First-principles data

We ran r2SCAN + spin-orbit coupling on BaCdSb in C2/m and found that its spin splitting ΔEVB is 0.00 meV, its k-linear spin-splitting coefficient of the valence band is 0.00 eV Å, its spin splitting ΔCB is 0.00 meV and its spin-splitting parameter α of the conduction band is 0.00 eV Å. When triclinic CaSi2O5 is calculated with r2SCAN meta-GGA, the vibrational contribution to the free energy at 50 K is 93 meV atom⁻¹, the vibrational contribution to the free energy at 100 K is 93 meV atom⁻¹, the vibrational contribution to the free energy at 200 K is 88 meV atom⁻¹, the vibrational contribution to the free energy at 298 K is 78 meV atom⁻¹, the vibrational contribution to the free energy at 600 K is 15 meV atom⁻¹ and the vibrational contribution to the free energy at 1000 K is -120 meV atom⁻¹. We ran r2SCAN+rVV10 on La3SbTe2 in Immm and found that its free-carrier plasma energy without interband screening is 4.29 eV, its minimum principal-axis bare plasma energy ħω_p,min is 4.19 eV, its lowest plasmon energy is 10.60 eV, its solar-weighted absorptance of an optically thick sample is 60 %, its VLT (10 nm film) is 60 % and its bandwidth of hyperbolic dispersion is 0.00 eV. When a Na dopant on an In site in w-InN (1/24 substitution) is calculated with r2SCAN meta-GGA, the a-axis lattice constant is 3.554 Å, the c is 5.733 Å, the mean distance between the dopant and its 4 nearest neighbours is 2.345 Å and the volumetric strain based on volume per atom is 0.613 %. When MgHg6Se6Te in R3m is calculated with PET-OMat-S+D3(BJ) (machine-learned potential), the bulk modulus K is 46 GPa. When Al4SnSe7 in Pc is calculated with r2SCAN+rVV10, the elastic modulus c46 is 0.2 GPa. When Cs2Cu2CrTe4 in C2/m is calculated with r2SCAN+rVV10, the theoretical SOC-corrected band gap is 0.00 eV. When a Mg dopant on a Nd site in LiTlNd2Mo4O16 in C2/c is calculated with r2SCAN with HSE06 band edges (remark: further charges may be stable), the number of unpaired electrons outside 4f shells in charge state 0 is 1 and the number of unpaired electrons outside 4f shells in charge state -1 is 0.00. When SrLaPt4 in F-43m is calculated with r2SCAN meta-GGA, the strontium electric field gradient (Vzz) is 0.00 ×10²¹ V/m² and the lanthanum electric field gradient (Vzz) is 0.00 ×10²¹ V/m². We ran r2SCAN with HSE06 band edges on a VH2 contact on 6H-SiC (000-1) (remark: this method failed its lab check) and found that its Schottky barrier height for electrons is 0.93 eV and its Schottky barrier height for holes is 1.98 eV. We ran r2SCAN meta-GGA on YPd6In in P4/mmm and found that its yttrium electric field gradient (Vzz) is -0.24 ×10²¹ V/m², its η of the EFG at Y is 0.00, its indium electric field gradient (Vzz) is -1.36 ×10²¹ V/m², its η of the EFG at In is 0.00, its absolute value of eQV_zz/h at the indium nucleus is 25.4 MHz and its highest NQR transition frequency for In is 4.23 MHz. We ran r2SCAN meta-GGA on LaFe2SiP in I4mm and found that its net magnetization is 0.0 μB per atom. We ran r2SCAN+U on Ba3CrTi2O9 in C2/m and found that its me* is 0.95 m₀. When amorphous HfSiOxNy (Hf:Si = 91:9, O:N = 78:22) is calculated with r2SCAN+rVV10 (remark: a learned potential made the glass), the 300 K min. thermal conductivity (Cahill-Pohl) is 0.90 W/(m·K), the Cahill-Pohl minimum thermal conductivity at high temperature is 1.0 W/(m·K), the longitudinal elastic wave speed is 4.72 km/s and the transverse elastic wave velocity is 2.48 km/s. We ran r2SCAN meta-GGA on Sr5Al9 in R-3m and found that its EPC constant λ is 0.34, its Σλ_ν/λ for the three lowest phonon branches (ν = 1–3) is 6 %, its superconducting transition temperature is 0.00 K, its anisotropic Tc is 0.00 K, its γ (with electron-phonon mass enhancement) is 17 mJ/(K² mol of formula units) and its DOS at EF summed over both spin channels is 0.38 per eV per atom. We ran r2SCAN meta-GGA on NiCu2Al3 in P4/mmm and found that its real part of the dielectric constant at a wavelength of 633 nm is -7.9 and its optical dielectric constant (imaginary part, 633 nm) is 30. We ran r2SCAN meta-GGA on TlRe6Se8Cl3 in P-1 and found that its volume is 24 Å³ per atom. When Cs2Te3 in Cmc21 is calculated with r2SCAN+rVV10, the bulk modulus K is 14 GPa. We ran HSE06 hybrid DFT on ScGa in Cmcm and found that its theoretical band gap is 0.0 eV. We ran r2SCAN meta-GGA on Bi2UO6 in Immm and found that its volume is 14 Å³ per atom. We ran DFT (PBEsol) on Sr3CdIn2 in P4/mmm (remark: without LO-TO splitting) and found that its highest phonon wavenumber at q = 0 (without LO–TO splitting) is 114 cm-1. Experiment gives NbSe2 (P63/mmc) a volume of 21.44 Å³/atom (diffraction). When 2H-NbSe2 in P63/mmc is calculated with GFN1-xTB (tight binding) (remark: doubtful: a label or description may not fit the structure that was computed), the volume is 18 Å³ per atom. We ran r2SCAN meta-GGA on Y2C in Cmcm and found that its ρλ product along the least favorable axis is 72.8 ×10⁻¹⁶ Ω m² and its degree of spin polarization of the current is -22 %. When SrMnAsF in P4/nmm is calculated with r2SCAN meta-GGA, the density-of-states mass of conduction electrons is 5.3 m₀, the effective conduction band density of states (300 K) is 3.1e+20 cm⁻³, the energy of the next same-spin conduction band above the lowest conduction band is 0.00 eV, the mh is 0.66 m₀, the hole DOS effective mass is 3.5 m₀ and the valence band effective density of states Nv at 300 K is 1.6e+20 cm⁻³.